rhombohedral BeCdZn$_{2}$Se$_{4}$ (space group R3m) / PBEsol (remark: doubtful) / static dielectric constant: 10.2
hexagonal Sr$_{2}$CuAuP$_{2}$ (space group P$\bar{6}$m2) / r2SCAN / quadrupole coupling size (Cu): 55.9 MHz / highest NQR line (Cu): 28.0 MHz
rhombohedral lithium hexafluoroaurate (space group R$\bar{3}$), T/K = 300 / r2SCAN / lattice thermal conductivity: 1.7 W/(m K) / isotopically pure lattice thermal conductivity: 1.7 W/(m K) / lattice thermal conductivity in 100 nm grains: 1.5 W/(m K) / lattice thermal diffusivity: 0.63 mm²/s / isochoric heat capacity: 2.77 MJ/(m³ K) / heat capacity weighted anharmonic linewidth percent of frequency: 6.1
zinc-blende GaAs (space group F-43m), Si on Ga's site next to interstitial H / r2SCAN / metastable transition level above valence band (+2/+1): 0.41 eV
rhombohedral TlPbF$_{3}$ (space group R3c) / HSE06 / theoretical band gap: 4.72 eV
hexagonal CaCu$_{2}$Al (space group P6$_{3}$/mmc), fixed BaCu$_{2}$Al cell / PBEsol / resistivity from phonons at 300 K (in the basal plane): 10.11 μΩ cm / resistivity from phonons at 300 K (along c): 56.37 μΩ cm / electron-phonon coupling constant λ: 0.542 / electrons' mean free path at 300 K: 8.558 nm
monoclinic RbPb$_{2}$CeBr$_{8}$ (space group P2/m) / r2SCAN+U / electron effective mass: 20.00 electron masses
L10 NiPt / TPSS / magnetic moment: 0.52 μB per atom; vs lab value: Ni0.5Pt0.5 (alloy, Fm-3m): saturation moment per atom 0.22 μB (average moment per atom)